Computed values

crystal  symmetry  system  functional  remark  result  experiment
B2 PdCu  -  neutral copper-site vacancy (V_Cu), Cu-rich conditions  r2SCAN  -  E_form 1.4 eV  -
YPSe3S  P-1, no. 2  native yttrium interstitial (Y_i), defect formation energy minimized over growth conditions  r²SCAN+rVV10 with HSE06 band edges  further charges may be stable  formation energy at the VBM for charge state +3 0.04 eV; formation energy at the VBM for charge state +2 0.70 eV; formation energy at the VBM for charge state +1 1.36 eV; formation energy at the VBM for charge state 0 3.17 eV  -
BaRh2GeAs  I4mm, no. 107  -  PBEsol  -  mean density of states in a window of roughly ±0.2 eV centred on E_F 0.458 states/eV per atom; shear modulus (VRH average) 43.57 GPa; E_Hill 110.5 GPa; C11 159.1 GPa; C12 65.37 GPa; C13 55.09 GPa  -
Mo3SiB2  I-4m2, no. 119  spin-restricted  r2SCAN  -  cell volume per atom 11 Å³ per atom  -
xenotime YPO4  I41/amd  -  r2SCAN  -  cell volume per atom 12 Å³ per atom  volume = 11.87 Å³/atom (diffraction)
CrIrAl5  P4/mmm  -  r²SCAN + SOC  -  MCA constant 2.82 MJ/m³; magneto-crystalline anisotropy energy E_MCA 2.0 meV per magnetic atom; anisotropy field B_a 21 T; magnetic hardness parameter 5.45; upper limit of the energy product 24 kJ/m³; spin magnetization μ₀M 0.35 T  -
R-3c Al2O3 (11-23) with a Pnma Ir2Si (010) overlayer  -  -  r²SCAN+rVV10  this method failed a lab check: work of separation  work of separation 1.94 J/m²  -
manganese cordierite Mn2Al4Si5O18  -  -  r²SCAN+U and HSE06  -  vibrational frequency with the highest IR intensity 904 cm^-1; integrated molar absorption coefficient of the strongest IR band 3501 km/mol; total intensity of the IR-active modes 21096 km/mol; highest polar LO phonon frequency 1229 cm^-1  -
InAl2As3  Cc  at 300 K  r²SCAN+rVV10  -  lattice contribution to the thermal conductivity 21 W/(m·K); monoisotopic lattice thermal conductivity 21 W/(m·K); lattice thermal conductivity of a polycrystal with 100 nm grains 6.7 W/(m·K); lattice component of thermal diffusivity 13 mm²/s; volumetric heat capacity at constant volume 1.54 MJ/(m³ K); heat-capacity-weighted phonon–phonon linewidth in per cent of frequency 0.37  -
double perovskite Ca2ScOsO6  -  -  r2SCAN  -  cohesive energy E_c including the spin-orbit interaction 6.09 eV atom⁻¹  -
SrZn(SO4)2  R-3, no. 148  -  r2SCAN  -  shear modulus of elasticity 38.4 GPa; Young's modulus 96.8 GPa; Poisson ratio 0.26; volumetric mass density 4.07 g/cc; B 65.9 GPa; universal anisotropy index A^U 0.33  -
1T'-MoTe2  -  600 K  r²SCAN+rVV10  metallic, and in good metals electrons carry most of the heat; the lattice part leaves out scattering by electrons, so may be too high  lattice contribution to the thermal conductivity 3.8 W/(m·K); monoisotopic lattice thermal conductivity 3.8 W/(m·K); lattice thermal conductivity of a polycrystal with 100 nm grains 2.7 W/(m·K); lattice component of thermal diffusivity 2.4 mm²/s; volumetric heat capacity at constant volume 1.57 MJ/(m³ K); heat-capacity-weighted phonon–phonon linewidth in per cent of frequency 2.1  -
YCoO3  Pnma, no. 62  -  r²SCAN+U  -  mass-specific heat capacity at 300 K 0.481 kJ/(kg K)  -
YSeCl  Pmmn  -  r²SCAN+U, at the ground state's structure  -  estimated energy of the trivalent cerium 5d state below the bottom of the conduction band 0.34 eV  -
RbNaWS4  P21/m, no. 11  -  r²SCAN+rVV10  -  effective electron mass in the b direction 0.60 mₑ; effective mass of electrons at an angle of 12° to [10−1] 1.4 mₑ; effective mass of electrons at an angle of 6° to [101] 2.3 mₑ  -
InHf4N3  P-6m2  spin-orbit: if heavy  the Boltzmann equation for a metal (r²SCAN, scaled by Ziman's formula, with PBEsol's spin-orbit correction)  -  ρ_ph(77 K) from Ziman's formula (r2SCAN, with any SOC correction) 4.59 μΩ·cm  -